DFT results

| formula | symmetry | case | functional | remark | result | measured |
|---|---|---|---|---|---|---|
| RhPdZn6 | Fmmm | - | r²SCAN | - | ρλ product along the least favorable axis 13.1 ×10⁻¹⁶ Ω m² | - |
| AcBr3 | P6_3/m | at a temperature of 600 K | r2SCAN+rVV10 | - | 50% quantile of the κL-weighted phonon frequency distribution for a 100 nm grain size 38 cm^-1; 90% quantile of the κL-weighted phonon frequency distribution for a 100 nm grain size 105 cm^-1 | - |
| PdNiSb | F-43m | - | PBEsol+DMFT | - | largest long-lived d-shell local moment in the paramagnetic state 0.074 μB; maximum instantaneous local moment of a d shell 0.967 μB; ratio of the quasiparticle effective mass to the band mass 1.267 | - |
| PdPtAg2 | R3m | - | r²SCAN | - | real permittivity ε′ at 633 nm -7.8; ε″(633 nm) 15 | - |
| Sr2Ca3As4 | P2_1/c | - | r2SCAN+rVV10 | without LO-TO splitting | maximum zone-center phonon frequency (no LO-TO splitting) 240 cm^-1 | - |
| HfS3 | Cmcm | S-site O (OS), on the 4c site with fractional coordinates (0, 0.72, 0.25) | r2SCAN+rVV10 with HSE06 band edges | - | transition level ε(0/−2) measured from the VBM 1.73 eV; transition level ε(0/−2) measured down from the CBM 0.06 eV | - |
| Ni2In-type EuH2 | - | - | r²SCAN | - | d ln μ/d ln V of the magnetic moment μ 0.01; hydrostatic bulk modulus 47.9 GPa | EuH2 (Pnma): bulk modulus 39.9 GPa (powder, compression in helium) |
| SrP7 | P2_1/c | - | r²SCAN | - | incompressibility 42 GPa | - |
| Tm(SO4)(OH) | P2_1/c | - | r²SCAN | - | root-mean-square displacement of Tm along one axis at 0 K 0.031 Å; root-mean-square displacement of H along one axis at 0 K 0.136 Å; root-mean-square displacement of S along one axis at 0 K 0.039 Å; root-mean-square displacement of O along one axis at 0 K 0.059 Å | - |
| Ti12Nb6Ir | R-3 | - | r²SCAN | - | unscreened plasma frequency 1.78 eV; root-mean-square Fermi velocity 1.70 ×10⁵ m/s; bulk resistivity × electron mean free path 28.4 ×10⁻¹⁶ Ω m²; lowest Drude plasma frequency 1.51 eV; largest principal value of ωp 1.90 eV; ρ0λ along the best axis 25.2 ×10⁻¹⁶ Ω m² | - |
| RbKZnPb | Amm2 | - | r²SCAN | - | average QTAIM atomic volume of Rb 33.7 Å3; average QTAIM atomic volume of K 27.4 Å3; average QTAIM atomic volume of Zn 34.8 Å3; average QTAIM atomic volume of Pb 58.6 Å3 | - |
| LaMgB5O10 | P2_1/c | - | HSE06 | - | calculated direct band gap 7.81 eV; calculated electronic band gap Eg with SOC included 7.75 eV | - |
| HgCdO2 | C2/m | F on O's site | r2SCAN with HSE06 band edges | further charges may be stable; The perfect crystal gains by a distortion that a defect or a carrier set off in another calculation, so it is probably unstable at 0 K, and these numbers are for the undistorted form | unpaired-spin count for q = +1 0.00; unpaired-spin count for q = 0 1 | - |
| LaTa3O9 | C2/m | holes | HSE06 + spin-orbit coupling | - | S at carrier concentration 1e+18 cm⁻³ and T = 300 K 704 μV/K; S at carrier concentration 1e+19 cm⁻³ and T = 300 K 506 μV/K; S at carrier concentration 1e+20 cm⁻³ and T = 300 K 309 μV/K; S at carrier concentration 1e+21 cm⁻³ and T = 300 K 117 μV/K | - |
| Ta12V | R-3m | - | r²SCAN | - | real permittivity ε′ at 633 nm 1.6; ε″(633 nm) 34 | - |
| P3221 SiO2(01-11) on F-43m YPtSb(110) | - | - | r2SCAN+rVV10 | - | d_min (film–substrate) 2.16 Å | - |
| Ba2ZnTcO6 | Fm-3m | - | r²SCAN | - | color coordinate L* 55; CIELAB a* 1; b* -11; colour coordinate C* (CIELAB) 11 | - |
| NaCa2CrCl8 | P2/m | - | r2SCAN+U+rVV10 | - | magnetic moment 0.00 μ_B/atom | - |
| tetragonal AgAlTe2(110) grown on cubic CdSe(110) | - | - | r2SCAN+rVV10 with dielectric-dependent hybrid r2SCAN band edges | not checked against measurements | band offset VBM(film) − VBM(substrate) 0.82 eV; band offset CBM(film) − CBM(substrate) 1.35 eV | - |
| cubic Ag(100)/cubic CaSe(100) junction | - | - | r2SCAN+rVV10 | - | d_min (film–substrate) 3.14 Å; interface dipole potential 1.25 eV | - |
| Ag2CdPbS2Se2 | Fmm2 | +1.2% shear strain between [100] and [010] | r²SCAN | - | wavenumber of the lowest-lying optical phonon at the Brillouin zone centre (negative if imaginary) 26.42 cm^-1 | - |
| La2Si2O7 glass | - | Si-site Re (ReSi) | HSE06 | this method failed its lab check; a learned potential made the glass | σ of ε(+3/+2) − E_VBM over sites 0.38 eV; σ of ε(+2/+1) − E_VBM over sites 0.41 eV; σ of ε(+1/0) − E_VBM over sites 0.47 eV; σ of ε(0/-1) − E_VBM over sites 0.51 eV; σ of ε(+2/0) − E_VBM over sites 0.37 eV | - |
| BaGeN | C2/m | - | r²SCAN | - | ρλ product along the least favorable axis 385 ×10⁻¹⁶ Ω m² | - |
| Hf-Ti-O glass (cation ratio Hf:Ti = 52:48) | - | - | r2SCAN+rVV10 | a learned potential made the glass; this method failed its lab check; its conductivities tend to be low | Allen–Feldman κ at 600 K 1.11 W/(m K) | - |
| CaTlSbBr2Cl4 | C2 | - | PBEsol | - | wavenumber of the lowest-lying optical phonon at the Brillouin zone centre (negative if imaginary) 23.71 cm^-1; mean clamped-ion dielectric constant 3.868; long-wavelength refractive index n∞ averaged over polarisation directions 1.967 | - |
| Mg7In5 | C2/m | - | r²SCAN | - | minimum magnesium–indium bond distance d_min 3.02 Å; distance between nearest magnesium atoms 3.11 Å | - |
| Hf4Ru5Sn | P4/mmm | - | r²SCAN | - | formation energy -0.74 eV/atom | - |
| Rh2PtBi4 | Fdd2 | - | r²SCAN | - | Fermi-level DOS including spin-orbit effects 0.66 per eV per atom | - |
| KAgSn2Cl6 | P1 | - | r2SCAN+rVV10 | - | formation energy -1.30 eV/atom | - |
| Mg2ZrIr3 | Cmmm | recoil-free γ-ray resonance absorption by iridium-193 | r²SCAN | - | mean IS (vs. metallic Ir) 0.32 mm/s | - |
| Mg10In6Ga | P-31m | - | r²SCAN | - | In 5s orbital occupancy per atom 1.6; mean energy of the filled indium 5s states measured from the Fermi level -5.51 eV; In 5p orbital occupancy per atom 3.1; mean energy of the filled indium 5p states measured from the Fermi level -2.58 eV; Ga 4s orbital occupancy per atom 1.7; mean energy of the filled gallium 4s states measured from the Fermi level -5.83 eV | - |
| SnCN2 | P63/mmc | - | r²SCAN | - | Fermi-level DOS including spin-orbit effects 0.03 per eV per atom | - |